In the gas phase, iodine (I) has an ionization potential of 10.45 eV as a free atom.

Xenon (Xe)'s ionization potential is 12.13 eV.

Tables give the ionization potential of cesium (Cs) as 3.89 eV.

What is the ionization potential of barium (Ba)? It is 5.21 eV.

The element lanthanum (La) has an ionization potential of 5.58 eV.

Cerium (Ce)'s ionization potential is 5.54 eV.

The ionization potential of praseodymium (Pr) is 5.47 eV.

The ionization potential of neodymium (Nd) is 5.53 eV.

What is the ionization potential of promethium (Pm)? It is 5.58 eV.

The ionization potential of samarium (Sm) is 5.64 eV.